We ran DFT-r2SCAN on 3R-CuCrO2 and found that its calculated smallest valence-to-conduction band separation at the same k-point is 2.19 eV. In experiments on it, the smallest direct gap is 3.24 eV (powder, 295 K, diffuse reflectance).
We ran DFT-HSE06 on Wadsley–Roth Nb9VO25 and found that its calculated smallest valence-to-conduction band separation at the same k-point is 3.72 eV and its calculated band gap with SOC is 3.51 eV.
When wurtzite ZnS (P63mc) (on the r2SCAN structure) is calculated with r2SCAN0, the calculated smallest valence-to-conduction band separation at the same k-point is 4.46 eV. In the lab, ZnS (P63mc) shows a band gap of 3.91 eV (2H, 2 K, gap at Gamma).
We ran DFT-HSE06 on monoclinic Li4B2O5 (C2/c, #15) and found that its calculated smallest valence-to-conduction band separation at the same k-point is 6.96 eV.
We ran DFT-HSE06 on monoclinic PtTeIBr (P21/m, #11) and found that its calculated smallest valence-to-conduction band separation at the same k-point is 1.10 eV, its calculated band gap with SOC is 0.29 eV and its calculated spin-orbit-corrected direct band-gap energy is 1.05 eV.
We ran r2SCAN+U on rhombohedral NdMn3V4O12 (R-3, #148) (remark: 4f levels left out) and found that its calculated smallest valence-to-conduction band separation at the same k-point is 0.48 eV.
We ran DFT-HSE06 on trigonal CrGeO3 (P-31m, #162) and found that its calculated smallest valence-to-conduction band separation at the same k-point is 4.70 eV.
We ran vdW-DF-cx on orthorhombic LiBH4 (Pnma, #62) and found that its calculated smallest valence-to-conduction band separation at the same k-point is 7.02 eV.
We ran DFT-r2SCAN on KNaRuF6 (P-31c) and found that its calculated smallest valence-to-conduction band separation at the same k-point is 0.66 eV.
We ran DFT-HSE06 on ErScO2Te (P21/m) (remark: 4f levels left out) and found that its calculated smallest valence-to-conduction band separation at the same k-point is 2.97 eV, its calculated band gap with SOC is 1.99 eV and its calculated spin-orbit-corrected direct band-gap energy is 2.88 eV.
We ran GW (G0W0@r2SCAN) on trirutile MgTa2O6 and found that its calculated smallest valence-to-conduction band separation at the same k-point is 4.85 eV, its renormalisation factor Z at the valence-band maximum is 0.76, its Z(CBM) is 0.80, its calculated band gap with SOC is 4.79 eV and its calculated spin-orbit-corrected direct band-gap energy is 4.85 eV. Experimentally, MgTa2O6 (P42/mnm) has an optical gap of 4.28 eV (at an unstated temperature, from the absorption edge in transmission, on a single crystal) and a band gap of 4.28 eV (absorption edge in optical transmission).
We ran DFT-HSE06 on orthorhombic SrZn2O3 (Immm, #71) and found that its calculated smallest valence-to-conduction band separation at the same k-point is 3.65 eV and its calculated band gap with SOC is 2.99 eV.
When cubic pyrochlore Y2Ge2O7 is calculated with DFT-HSE06, the calculated smallest valence-to-conduction band separation at the same k-point is 5.31 eV and the calculated band gap with SOC is 5.19 eV.
We ran r2SCAN+U+rVV10 on rhombohedral MgCrTi(PO4)3 (R3c, #161) and found that its calculated smallest valence-to-conduction band separation at the same k-point is 2.50 eV.
When tetragonal Gd2Mn2O5S2 (I4/mmm, #139) is calculated with DFT-HSE06, the calculated smallest valence-to-conduction band separation at the same k-point is 0.29 eV.
When monoclinic Cs2Li2NpTe4 (C2/m, #12) is calculated with r2SCAN+rVV10, the calculated smallest valence-to-conduction band separation at the same k-point is 0.98 eV and the calculated band gap with SOC is 0.83 eV.
We ran DFT-HSE06 on monoclinic HfBr2Cl6 (C2/c, #15) and found that its calculated smallest valence-to-conduction band separation at the same k-point is 3.65 eV, its calculated band gap with SOC is 3.46 eV and its calculated spin-orbit-corrected direct band-gap energy is 3.59 eV.
When wurtzite CdSe is calculated with DFT (LDA), the calculated smallest valence-to-conduction band separation at the same k-point is 0.46 eV. Experiment gives CdSe (P63mc) a band gap of 1.75 eV (hexagonal, 293 K).
When rhombohedral CaRu(BO3)2 (R-3, #148) is calculated with DFT-HSE06, the calculated smallest valence-to-conduction band separation at the same k-point is 2.18 eV.
We ran DFT-HSE06 on tetragonal AgMg2GaS4 (I-42m, #121) and found that its calculated smallest valence-to-conduction band separation at the same k-point is 3.33 eV, its density is 3.31 g/cc and its E_compound − E_competing phases is 5 meV atom⁻¹.
We ran r2SCAN0 on Ba2Hf7O16 (R-3) and found that its calculated smallest valence-to-conduction band separation at the same k-point is 7.00 eV, its density is 9.24 g/cc and its E_compound − E_competing phases is 47 meV atom⁻¹.
When rhombohedral Eu4NiRe2O12 (R3m, #160) is calculated with DFT-HSE06, the calculated smallest valence-to-conduction band separation at the same k-point is 0.28 eV.
We ran DFT-HSE06 on Ag2SiP2 (I-42d) and found that its calculated smallest valence-to-conduction band separation at the same k-point is 0.63 eV.
When orthorhombic Ba3BN3 (Cmcm, #63) is calculated with DFT-HSE06, the calculated smallest valence-to-conduction band separation at the same k-point is 1.99 eV.